Calculated properties

Crystal	Space group	System	Theory	Result	lab value
Cu4ScY3	P4/mmm, No. 123	-	r2SCAN	plasma frequency 4.85 eV; rms band velocity at the Fermi level 5.65 ×10⁵ m/s; figure of merit ρ_0λ 12.0 ×10⁻¹⁶ Ω m²; minimum plasma energy ħω_p 4.10 eV; largest principal value of ω_p 5.18 eV; ρλ product along the best axis 10.5 ×10⁻¹⁶ Ω m²	-
Ce0.743Zr0.257O2	Fm-3m, No. 225	random solid solution	r2SCAN	mean atomic volume 12.9 Å³ per atom	-
Np2Tl3KTe6	C2/m, No. 12	-	r²SCAN+rVV10	average K Bader charge 0.78 e; average Tl Bader charge 0.49 e; average Np Bader charge 1.65 e; average Te Bader charge -0.92 e	-
TiOBr	Pmmn	-	HSE06	computed VBM–CBM gap 2.20 eV	band gap 2.0 eV (single crystal, transmittance edge)
Sb2SSe2	C2/m, No. 12	-	LDA	largest normal-mode wavenumber at the simulation cell's Brillouin-zone center 219.3 1/cm	-
C10H12N2O2	P2_1, No. 4	-	r²SCAN + spin-orbit coupling	VB spin splitting 0.00 meV; spin splitting of the conduction band 0.00 meV	-
(H3O)UO2(HSeO3)(SeO4)	P21/c	-	HSE06	computed smallest direct gap 4.47 eV; computed energy gap including spin-orbit interaction 4.20 eV; computed minimum direct band gap with spin-orbit coupling 4.20 eV	-
Y2CN3Cl	Cmmm, No. 65	-	HSE06	computed smallest direct gap 3.74 eV; computed energy gap including spin-orbit interaction 2.99 eV	-